Simulation summary

Ca7IrN6 [Ibam] was studied in DFT (r2SCAN) (remark: without LO-TO splitting), where its top optical phonon equals 699 cm-1.
Y2Cu3RhB4C2 [C222] was studied in MACE-MPA-0 (machine-learned potential) (remark: without LO-TO splitting), where its top optical phonon equals 1261 cm-1.
When ZrC (Fm-3m) is measured, the zone-centre TO phonon is 13 THz (zone-centre optical mode, TO and LO not distinguished). rocksalt zirconium monocarbide [Fm-3m] was studied in DFT-PBEsol (remark: without LO-TO splitting), where its top optical phonon equals 442 cm-1.
In2GaAlP3Bi [Cm] was studied in DFT (r2SCAN) (remark: without LO-TO splitting), where its top optical phonon equals 378 cm-1.
ordered In0.25Al0.75Se [P6_3mc] was studied in HSE06+D3(BJ) (remark: without LO-TO splitting), where its top optical phonon equals 472 cm-1.
MgCdZn2O4 [P-42m] was studied in DFT (r2SCAN) (remark: without LO-TO splitting), where its top optical phonon equals 531 cm-1.
Experiment gives BiSeBr (Pnma) a highest zone-centre phonon of 180 cm⁻¹ (film, Raman). BiSeBr [P63mc] was studied in rVV10 (remark: without LO-TO splitting), where its top optical phonon equals 180 cm-1.
Zr2PbAsTe2 [P-4m2] was studied in rVV10 (remark: without LO-TO splitting), where its top optical phonon equals 186 cm-1.
MgIn2SiO6 [R-3] was studied in DFT (r2SCAN) (remark: without LO-TO splitting), where its top optical phonon equals 743 cm-1.
Within r2SCAN+rVV10, SrIn2Te2Se2 [Cccm] (remark: without LO-TO splitting) is found to have a top optical phonon of 228 cm-1.
Within DFT-PBEsol, ordered Cd0.2Hg0.6Zn0.2Se [Imm2] (at 4 GPa) (remark: without LO-TO splitting) is found to have a top optical phonon of 226 cm-1.
Ca2LaCu4Ga2 [C2/m] was studied in DFT-PBEsol (remark: without LO-TO splitting), where its top optical phonon equals 232 cm-1.
Zr4HfC4 [I4/m] was studied in DFT-PBEsol (remark: without LO-TO splitting), where its top optical phonon equals 621 cm-1.
PrCd3P3 [P63/mmc] was studied in DFT (r2SCAN) (remark: without LO-TO splitting), where its top optical phonon equals 311 cm-1.
Sn6SiC [P3m1] (under biaxial strain of +1.5% in the (0001) plane) was studied in DFT (r2SCAN) (remark: without LO-TO splitting), where its top optical phonon equals 530 cm-1.
Pt2Al3 [P-3m1] was studied in DFT (r2SCAN) (remark: without LO-TO splitting), where its top optical phonon equals 358 cm-1.